Computed values

formula & symmetry & system & functional & remark & result & experiment \\
\hline
F (fluorine) & No. 64 & (110) surface & r2SCAN+rVV10 & - & surface energy 0.11 J/m² & - \\
Na3Mn2CrS6 & C2/m & - & r2SCAN shifted to the HSE06 gap & - & refractive index at long wavelengths 2.94; electronic permittivity 8.63; refractive index at 589 nm 3.12; birefringence at long wavelengths 0.807; birefringence at 589 nm 1.279; onset of direct absorption at 1 per μm 1.08 eV & - \\
AgCa2LiBr6 & No. 146 & under uniaxial strain of +1.5% in the [1-100] direction & r²SCAN & without LO-TO splitting & highest zone-center phonon frequency 226 cm⁻¹ & - \\
Mg3Au2In3 & P-62m & - & r²SCAN & - & nearest neighbours (Mg–Au) 2.83 Å; nearest neighbours (Au–In) 2.96 Å & - \\
Ti3Nb7B20 & Pmmm & - & r²SCAN & - & density 6.20 g/cm³; energy above competing phases 0 meV/atom; cohesive energy 6.97 eV/atom; states at Fermi level 0.26 per eV per atom & - \\
Ni3VTi2 & No. 166 & under uniaxial strain of -1% in the [1-100] direction & r²SCAN & - & volume 12.8 Å³ per atom & - \\
pyrochlore Sc2Si2O7 & Fd-3m & - & rSCAN & - & volume 9.1 Å³ per atom & Sc2Si2O7 (C2/m): volume 11.47 Å³/atom (diffraction) \\
a-SiO2 on InxAl1−xN (x = 0.25) (0001) & - & - & r2SCAN with HSE06 band edges & a learned potential made the glass; doubtful; this method missed its lab check & photoemission threshold 6.48 eV & - \\
Sc4GeTe3(110) & No. 65 & top layer a half-occupied layer of Te, then 2 Sc & r²SCAN & - & surface energy 0.87 J/m² & - \\
Tl2Ni(H2P2O7)2·2H2O & P-1 & - & HSE & - & theoretical band gap 5.80 eV & - \\
Ba3GaB3O9 & No. 148 & absolute temperature 600 K & r²SCAN & - & lattice thermal conductivity within one 100 nm grain (a) 1.3 W/(m K); lattice thermal conductivity within one 100 nm grain (b) 1.3 W/(m K); lattice thermal conductivity within one 100 nm grain (c) 1.7 W/(m K) & - \\
MgAg2SiSe4 & I-42m & +3% uniaxial strain along [001] & PET-MAD-S 1.6 (machine-learned potential) & - & lowest optical phonon at the zone centre (negative if imaginary) 43.85 cm⁻¹ & - \\